First-principles data

1. Al₃O₃N in Pnma, p-type transport: r2SCAN+SOC largest ratio of power factor to scattering time at 300 K 12 ×10¹⁰ W/(m K² s), largest ratio of power factor to scattering time at 600 K 31 ×10¹⁰ W/(m K² s), largest ratio of power factor to scattering time at 900 K 45 ×10¹⁰ W/(m K² s)
2. ZrS2 in R-3m: r2SCAN+rVV10 slope of Eg versus pressure -159 meV/GPa, theoretical ∂Eg/∂(ln V) 4.49 eV, theoretical volume deformation potential of the minimum direct band gap 3.76 eV, bulk modulus under hydrostatic loading 28.3 GPa [experiment: ZrS2 (P-3m1): bulk modulus 32.7 GPa (powder, synchrotron XRD without pressure medium)]